With r2SCAN meta-GGA, we obtain for HoPS (Pnma) a bulk elastic modulus of 90 GPa.
Calculations on ZnAu3Sr4 (Pmm2, No. 25) with r2SCAN meta-GGA yield a bulk elastic modulus of 38 GPa.
With r2SCAN meta-GGA, we obtain for La2In (P-6m2) a bulk elastic modulus of 41 GPa.
With r2SCAN meta-GGA, we obtain for ZrTi2Co (P4/mmm) a bulk elastic modulus of 119 GPa.
With r2SCAN meta-GGA, we obtain for Sc2Bi (I4/mmm) a bulk elastic modulus of 65 GPa.
With r2SCAN+U, we obtain for copper oxyselenite-II a bulk elastic modulus of 62 GPa. Experimentally, Cu2O(SeO3) (cubic, P213) has a bulk modulus of 74.8 GPa (quoted from earlier high-pressure experiment).
Calculations on Zr3NbAl2C2 (P3m1) with DFT (PBEsol) yield a bulk elastic modulus of 143 GPa.
With r2SCAN+rVV10, we obtain for cubic Sn2K2O3 a bulk elastic modulus of 30 GPa.
Calculations on Ga2Pd6La3 (Im-3m, No. 229) with r2SCAN meta-GGA yield a bulk elastic modulus of 78 GPa.
Calculations on Au2InAsSe4 (P1) with r2SCAN+rVV10 yield a bulk elastic modulus of 24 GPa.
Calculations on YTi2Pd9 (P4/mmm) with r2SCAN meta-GGA yield a bulk elastic modulus of 173 GPa.
Calculations on LiNbO3-type zinc metastannate with r2SCAN meta-GGA yield a bulk elastic modulus of 195 GPa.